With r2SCAN, we obtain for monoclinic PTO (space group P2_1/m) a theoretical band gap of 3.38 eV.
Calculations on tetragonal LaPd2GeP (space group I4mm) with HSE06 yield a theoretical band gap of 0.00 eV.
Calculations on rhombohedral tungsten diboride (space group R-3m) with WC yield a theoretical band gap of 0.00 eV. Measurements on WB2 (P63/mmc) find a band gap of 0 eV (metallic, no gap).
With HSE06, we obtain for orthorhombic CsRbO2 (space group Imm2) a theoretical band gap of 3.14 eV.
Calculations on Cu2BrCl3 (space group C2/m) with HSE06 yield a theoretical band gap of 1.85 eV.
Calculations on trigonal Au2CrO2 (space group P-3m1) (+0.5% biaxial strain in the (0001) plane) with r2SCAN+rVV10 yield a theoretical band gap of 0.00 eV.
With PBEsol, we obtain for La3RhIn3Sn2 (space group P-62m) a theoretical band gap of 0.00 eV.
Calculations on rhombohedral CsSbSTe (space group R3m) with HSE06 yield a theoretical band gap of 1.41 eV.
Calculations on ZrW2Mo5 (space group I4/mmm) with LDA yield a theoretical band gap of 0.00 eV.
With HSE06, we obtain for triclinic C15H16AgN3O3S (space group P-1) a theoretical band gap of 3.70 eV.
Calculations on orthorhombic MgTiZrPd (space group Cmm2) with HSE06 yield a theoretical band gap of 0.00 eV.
With HSE06, we obtain for cubic Rh4Sn3Pb5 (space group P-43m) (+2.4% uniaxial strain along [110], other dimensions held) a theoretical band gap of 0.00 eV.
Calculations on rhombohedral KSr5Ru3Ta2O18 (space group R3) with r2SCAN yield a theoretical band gap of 0.00 eV.
Calculations on monoclinic Ag8TeSe2 (space group Cm) with HSE06 yield a theoretical band gap of 0.00 eV.
Calculations on LaRhGa (space group P4/nmm) with r2SCAN yield a theoretical band gap of 0.00 eV.
Calculations on cubic YbPt (space group Pm-3m) with r2SCAN+rVV10 (remark: 4f levels left out) yield a theoretical band gap of 0.00 eV.
Calculations on triclinic TlCd3O(OH)4F3 (space group P1) with HSE06 yield a theoretical band gap of 2.70 eV.
Calculations on TaNO (space group I41md) (+1.5% biaxial strain in the (001) plane, other dimensions held) with HSE06 yield a theoretical band gap of 2.54 eV. In the lab, unstrained TaNO (P21/c) shows an optical gap of 2.4 eV (at an unstated temperature, by diffuse reflectance).
With LDA, we obtain for rhombohedral Zn2In2S5 (space group R3m) (-0.75% biaxial strain in the (11-20) plane) a theoretical band gap of 0.22 eV. In experiments on unstrained Zn2In2S5 (IIIa, R3m), the band gap is 2.65 eV (77 K, direct, E perpendicular to c, reflection).
Calculations on tetragonal Ag2MgSnTe4 (space group I-42m) with HSE06 yield a theoretical band gap of 0.84 eV.
Calculations on tetragonal Ca3HfRh4 (space group P4/mmm) with r2SCAN yield a theoretical band gap of 0.00 eV.
With HSE06, we obtain for cubic TaMnRhGa (space group F-43m) a theoretical band gap of 0.91 eV.
With GW (G0W0@HSE06), we obtain for monoclinic Sr2Sc2O5 (space group C2/m) a theoretical band gap of 6.28 eV.
With an optimally tuned hybrid with spin-orbit coupling, we obtain for Bi2(SeO4)(TeO3)2 (space group C2/c) a theoretical band gap of 5.01 eV.
With TPSS, we obtain for tetragonal MnIn (space group P4/mmm) a theoretical band gap of 0.00 eV.
With HSE06, we obtain for tetragonal Sr2NiN2 (space group I4/mmm) a theoretical band gap of 2.55 eV.
Calculations on tetragonal Pd8P (space group I4/mmm) with r2SCAN yield a theoretical band gap of 0.00 eV.
With HSE06, we obtain for Ba2BN2Cl (space group R-3m) a theoretical band gap of 3.33 eV.
Calculations on orthorhombic CsRb3I4 (space group Cmmm) with HSE06 yield a theoretical band gap of 4.91 eV.
Calculations on LaTlSeTe (space group P-6m2) (-1.6% biaxial strain in the (0001) plane) with PBE0 yield a theoretical band gap of 2.44 eV.
Calculations on monoclinic Li2CrBr4 (space group C2/m) (-0.8% biaxial strain in the (010) plane) with PBEsol+DMFT yield a theoretical band gap of 1.84 eV.
Calculations on tetragonal Zr2FeNiSb2 (space group I-42d) with HSE06 yield a theoretical band gap of 0.94 eV.